When InMgSiN3 (space group P21) is calculated with r2SCAN meta-GGA, the V/N is 12.1 Å3/atom. We ran vdW-DF2 on γ-Mg2GeO4 (uniaxial strain ∥ [001]: +1.5%) and found that its V/N is 10.8 Å3/atom. As measured, unstrained Mg2GeO4 (Fd-3m) has a volume of 10.01 Å³/atom (diffraction). When NbGaSr2O6 (space group I4/m) is calculated with PET-OMAD-S (machine-learned potential), the V/N is 12.2 Å3/atom. When MgMoO4 (space group F-43m) is calculated with r2SCAN meta-GGA, the V/N is 25.9 Å3/atom. Measurements on MgMoO4 (C2/m) find a volume of 13.23 Å³/atom (293 K, diffraction). When InPdSb4 (space group P4/mmm) is calculated with r2SCAN meta-GGA, the V/N is 27.7 Å3/atom. When Al5Zr3 (space group I4/mmm) is calculated with r2SCAN meta-GGA, the V/N is 18.2 Å3/atom. We ran r2SCAN meta-GGA on TaNbAsBi (space group Pc) and found that its V/N is 20.3 Å3/atom. We ran HSE06 hybrid DFT on hexagonal La2O2S (space group P-3m1) and found that its V/N is 19.7 Å3/atom. Experimentally, it has a volume of 19.70 Å³/atom (diffraction). When Ta4VPd (space group Amm2) is calculated with r2SCAN meta-GGA, the V/N is 16.7 Å3/atom. When SrYPt4Si4 (space group P4mm) is calculated with r2SCAN meta-GGA, the V/N is 17.7 Å3/atom. When InAl3Te4 (space group P63mc) is calculated with HSEsol, the V/N is 32.0 Å3/atom. We ran rVV10 on PtTeI2 (space group P21/m) and found that its V/N is 33.1 Å3/atom. We ran HSE06 hybrid DFT on Al2Li2SeTe3 (space group C2) and found that its V/N is 28.1 Å3/atom. When SnGaTi4 (space group P-6m2) (biaxially strained by -4.5% in the (11-20) plane) is calculated with r2SCAN+SOC, the V/N is 16.1 Å3/atom. When LuY2ScO6 (space group P3m1) is calculated with HSE06 hybrid DFT, the V/N is 12.7 Å3/atom. We ran r2SCAN meta-GGA on Y2Zr2O5Se2 (space group I4/mmm) and found that its V/N is 17.4 Å3/atom. When CuRe2(NH3)4O8 (space group P-1) is calculated with r2SCAN+U+rVV10, the V/N is 10.2 Å3/atom. When InCaGe (space group P63/mmc) is calculated with r2SCAN meta-GGA, the V/N is 24.0 Å3/atom. When Sn2SrBaSb (space group Imm2) is calculated with r2SCAN+rVV10, the V/N is 35.9 Å3/atom. We ran r2SCAN meta-GGA on NdSbO4 (space group P21/c) and found that its V/N is 13.3 Å3/atom. We ran PET-OMat-S (machine-learned potential) on Al6PdCo5 (space group Cmmm) (uniaxial strain ∥ [010]: +1%) and found that its V/N is 12.2 Å3/atom. We ran MACE-MPA-0 (machine-learned potential) on Zn3Mg2Te5 (space group I-4m2) (uniaxial strain ∥ [110]: +1.5%) and found that its V/N is 31.8 Å3/atom. We ran r2SCAN+U+rVV10 on MnIrCl6 (space group C2) and found that its V/N is 22.9 Å3/atom. When Pd3CdK4O8 (space group C2/m) is calculated with r2SCAN meta-GGA, the V/N is 14.0 Å3/atom. When delafossite CoPtO2 is calculated with r2SCAN meta-GGA, the V/N is 10.3 Å3/atom. When NiZrP (space group P63/mmc) is calculated with r2SCAN meta-GGA, the V/N is 14.7 Å3/atom. We ran MACE-MPA-0 (machine-learned potential) on Mn3Co2 (space group C2/c) and found that its V/N is 10.6 Å3/atom. We ran r2SCAN meta-GGA on W4V3Ti (space group Pmmm) and found that its V/N is 14.8 Å3/atom. When V2MnO6 (space group C2/m) is calculated with r2SCAN+U, the V/N is 13.1 Å3/atom. In the lab, it shows a volume of 11.39 Å³/atom (diffraction). When C6H4S4 (space group P21/c) (at 6 GPa) is calculated with rVV10, the V/N is 11.1 Å3/atom. When C6H4S4 (P21/c) at ambient pressure is measured, the volume is 13.96 Å³/atom (150 K, diffraction). When WSnPbO6 (space group P-31c) is calculated with r2SCAN meta-GGA, the V/N is 14.6 Å3/atom. We ran HISS on CuFr5O2Te (space group P4/mmm) (biaxially strained by -3% in the (110) plane) and found that its V/N is 38.3 Å3/atom.